Simulation summary

## monoclinic ZrO₂ (111̄) on top of Rb₂S₅ (001)
r2SCAN+rVV10 results
work of separation: 0.50 J/m²
shortest distance across: 2.65 Å
interface dipole: 1.24 eV

## triclinic Sc₂Mo₂BC₂ [P1]
vdW-DF-cx results
remark: doubtful: it includes the strain energy of another functional's geometry
energy of formation: -0.45 eV per atom

## monoclinic Rb₃Ac₂PuTe₆ [C2/m]
r2SCAN+rVV10 results
magnetisation: 0.12 T

## ZrO2 [P42/nmc]
DFT (LDA) results
volume: 10.8 Å³ per atom
measured: volume = 11.16 Å³/atom (diffraction)

## Ti2CrSi6 [C222]
DFT-r2SCAN results
energy of formation: -0.39 eV per atom

## Ba2YFe3O8 [P4/mmm], (101) surface, ending in O over YFeO and, on the other side, ending in O over BaFe
r2SCAN+U results
mean surface energy: 1.17 J/m²
empty surface states below conduction bottom: 0.19 eV
mean tensile surface stress averaged over directions: 1.5 N/m

## tetragonal LaAg₂GeSi [I4mm]
DFT-HSE06 results
lowest optical phonon at the zone centre (negative if imaginary): 87.61 cm⁻¹

## rhombohedral YMg₂Pd₄Zn [R3̄m]
DFT-r2SCAN results
interband ε2 (0.5 eV): 65
interband ε2 (0.75 eV): 28
interband ε2 (1 eV): 19
interband ε2 (1.25 eV): 16
interband ε2 (1.5 eV): 15
interband ε2 (2 eV): 12

## orthorhombic TiAu₄In [Pmmm]
DFT-r2SCAN results
log moment slope with log volume: 1.94
hydrostatic bulk modulus: 128 GPa

## AlCrSnO6 [P42nm]
r2SCAN+U results
volume: 10.0 Å³ per atom

## Rb4La3PaTe8 [R-3m]
r2SCAN+rVV10 results
energy of formation: -1.58 eV per atom

## rhombohedral lanthanum aluminate [R3̄c]
DFT-HSE06 results
remark: without LO-TO splitting
top optical phonon: 771 cm⁻¹

## Sc2Te3 [P21/m], electrons
r2SCAN + spin-orbit coupling results
remark: The undoped crystal's own electrons and holes change the coefficient by 10 μV/K or more up to 10¹⁸ per cm³ at 300 K, up to 10¹⁹ at 600 K and up to 10²⁰ at 900 K, and the second set's often at heavier doping and lower temperature too. Those values, of which some even have their sign reversed, hang on the gap, and on giving electrons and holes the same relaxation time. r2SCAN usually makes a gap too narrow. HSE06 gives these bands a gap of 0.56 eV
Seebeck coefficient at 900 K (doping 1e+18 per cm³): 45 μV/K
Seebeck coefficient at 900 K (doping 1e+19 per cm³): 10 μV/K
Seebeck coefficient at 900 K (doping 1e+20 per cm³): -213 μV/K
Seebeck coefficient at 900 K (doping 1e+21 per cm³): -134 μV/K

## PbUO2(SeO3)2 [Pmc21]
DFT-HSE06 results
calculated least direct gap: 3.55 eV
calculated band gap with spin-orbit coupling: 3.31 eV
calculated least direct gap with spin-orbit coupling: 3.33 eV

## CdZnTe2 [I-42d]
MACE-MPA-0 (machine-learned potential) results
volume: 33.1 Å³ per atom

## P63/mmc Zn(0001) on Pnma YCuS2(001)
r2SCAN+rVV10 results
remark: this method failed a lab check: work of separation
work of separation: 0.48 J/m²